First-principles data

MoNb<sub>3</sub>C<sub>2</sub>N<sub>2</sub> in No. 156 by HSE12+SOC -> mean atomic volume 10.7 Å³ per atom
Mg3Cu2 in P-3m1 by r2SCAN meta-GGA -> mean atomic volume 18.0 Å³ per atom
W<sub>2</sub>As<sub>3</sub> in No. 12 by r2SCAN meta-GGA -> mean atomic volume 17.5 Å³ per atom
Zr3NiRh2Ga3 in P-62m by r2SCAN meta-GGA -> mean atomic volume 16.5 Å³ per atom
C34H22S4 in C2/m by rVV10 -> mean atomic volume 10.9 Å³ per atom; vs observed: volume = 11.16 Å³/atom (150 K, diffraction)
Al4NSb3 in Amm2, at 4 GPa by DFT (PBEsol) -> mean atomic volume 20.5 Å³ per atom
Cs<sub>3</sub>Tm<sub>11</sub>Te<sub>18</sub> in No. 12 by r²SCAN+rVV10 -> mean atomic volume 35.5 Å³ per atom
Na<sub>2</sub>Ga<sub>2</sub>GeO<sub>6</sub> in No. 12 by r2SCAN meta-GGA -> mean atomic volume 11.0 Å³ per atom